Computed values

## hexagonal SZn
HSE06+D3 results
elastic constant C33: 154 GPa
elastic constant C44: 28.5 GPa
elastic constant C66: 33.4 GPa
expt.: C33 140 GPa (single crystal, ultrasonic), C44 28.6 GPa, C66 32.4 GPa

## SrSbAsO6 (P312)
DFT (PBEsol) results
elastic constant C33: 121.8 GPa
elastic constant C44: 42.85 GPa
Poisson's ratio (Hill average): 0.288
longitudinal speed of sound in a polycrystal: 5.842 km/s
transverse speed of sound in a polycrystal: 3.188 km/s
elastic Debye temperature: 444.6 K

## Ga2Pb (I4/mmm)
DFT (PBEsol) results
elastic constant C33: 61.74 GPa
elastic constant C44: 11.49 GPa
Poisson's ratio (Hill average): 0.422
longitudinal speed of sound in a polycrystal: 2.724 km/s
transverse speed of sound in a polycrystal: 0.999 km/s
elastic Debye temperature: 120.2 K

## Nb3Se2Ta (P4mm)
rVV10 results
elastic constant C33: 72.32 GPa
elastic constant C44: 21.78 GPa
Poisson's ratio (Hill average): 0.267

## HfO4Ti3Zr4 (P3m1)
DFT (PBEsol) results
elastic constant C33: 315.1 GPa
elastic constant C44: 92.28 GPa
highest zone-centre vibration of the computed cell: 440.5 cm⁻¹
energy of mixing from HfZrO and TiZrO in the P3m1 structure: 5.988 meV/atom
Poisson's ratio (Hill average): 0.279
longitudinal speed of sound in a polycrystal: 6.442 km/s

## orthorhombic B2Os (Pmmn)
rev-vdW-DF2 results
elastic constant C33: 760 GPa
elastic constant C44: 193 GPa
elastic constant C66: 191 GPa

## Si2ON2 (Cmc21)
AM05 results
elastic constant C33: 309 GPa
elastic constant C44: 132 GPa
elastic constant C66: 73.7 GPa

## NaCl-type CsH
SCAN results
elastic constant C33: 26.0 GPa
elastic constant C44: 4.5 GPa
elastic constant C66: 4.5 GPa

## AlO3Sm perovskite
vdW-DF3-opt2 results
elastic constant C33: 384 GPa
elastic constant C44: 142 GPa
elastic constant C66: 143 GPa

## B2 RuAl (Pm-3m)
DFT (PBEsol) results
elastic constant C33: 340 GPa
elastic constant C44: 135 GPa
elastic constant C66: 135 GPa

## C2GaSnV4 (P-6m2)
HSE06 hybrid DFT results
elastic constant C33: 310.6 GPa
elastic constant C44: 139.6 GPa
Poisson's ratio (Hill average): 0.250
longitudinal speed of sound in a polycrystal: 6.997 km/s
transverse speed of sound in a polycrystal: 4.042 km/s
elastic Debye temperature: 578.4 K

## HfS2SnTe2 (P3m1)
rVV10 results
elastic constant C33: 30.81 GPa
elastic constant C44: 7.64 GPa
Poisson's ratio (Hill average): 0.329

## Ga5PSb4 (I-4), under 3 GPa
r2SCAN meta-GGA results
elastic constant C33: 110.3 GPa
elastic constant C44: 51.21 GPa
Poisson's ratio (Hill average): 0.265
longitudinal speed of sound in a polycrystal: 4.729 km/s
transverse speed of sound in a polycrystal: 2.676 km/s
elastic Debye temperature: 300.4 K

## AsNiZr (P6_3/mmc)
r2SCAN meta-GGA results
elastic constant C33: 216.7 GPa
elastic constant C44: 85.26 GPa
Poisson's ratio (Hill average): 0.291
longitudinal speed of sound in a polycrystal: 5.870 km/s
transverse speed of sound in a polycrystal: 3.187 km/s
elastic Debye temperature: 420.3 K

## CsCl-type TmZn
r²SCAN0 results
elastic constant C33: 111 GPa
elastic constant C44: 65.0 GPa
elastic constant C66: 65.0 GPa
expt.: C44 52.2 GPa (300 K)

## Au5La (P6/mmm)
DFT (PBEsol) results
elastic constant C33: 195.7 GPa
elastic constant C44: 22.12 GPa
Drude plasma energy (mean over directions): 4.935 eV
Drude plasma energy (in the basal plane): 3.672 eV
Drude plasma energy (along c): 6.788 eV
resistivity times mean free path, ρλ (mean over directions): 15.63 10⁻¹⁶ Ω m²

## B2Bi2O7Zn (Pba2)
revPBE results
elastic constant C33: 148 GPa
elastic constant C44: 44.5 GPa
elastic constant C66: 42.3 GPa

## LiN3 (C2/m)
HSE06 hybrid DFT results
elastic constant C33: 146 GPa
elastic constant C44: 1.8 GPa
elastic constant C66: 15.3 GPa

## AlBaGaS4 (P4/nbm)
r2SCAN meta-GGA results
elastic constant C33: 102.0 GPa
elastic constant C44: 18.01 GPa
Poisson's ratio (Hill average): 0.259
longitudinal speed of sound in a polycrystal: 4.327 km/s
transverse speed of sound in a polycrystal: 2.468 km/s
elastic Debye temperature: 276.0 K

## Ag4Si (I-42m)
DFT (PBEsol) results
elastic constant C33: 166.8 GPa
elastic constant C44: 55.65 GPa
Drude plasma energy (mean over directions): 3.407 eV
Drude plasma energy (in the basal plane): 3.279 eV
Drude plasma energy (along c): 3.649 eV
resistivity times mean free path, ρλ (mean over directions): 37.71 10⁻¹⁶ Ω m²

## rock-salt MgS (Fm-3m)
r2SCAN meta-GGA results
elastic constant C33: 151 GPa
elastic constant C44: 60.2 GPa
elastic constant C66: 60.2 GPa

## ClCrO (Pmmn)
MS2 results
elastic constant C33: 7.8 GPa
elastic constant C44: 1.5 GPa
elastic constant C66: 46.2 GPa

## C6Si3Ta2Ti (P3m1)
HSE06 hybrid DFT results
elastic constant C33: 382.1 GPa
elastic constant C44: 54.12 GPa
Poisson's ratio (Hill average): 0.314
longitudinal speed of sound in a polycrystal: 7.129 km/s
transverse speed of sound in a polycrystal: 3.710 km/s
elastic Debye temperature: 540.0 K

## rock-salt ClRb
DFT (PBEsol) results
elastic constant C33: 38.8 GPa
elastic constant C44: 5.1 GPa
elastic constant C66: 5.1 GPa
expt.: C44 4.7 GPa (295 K)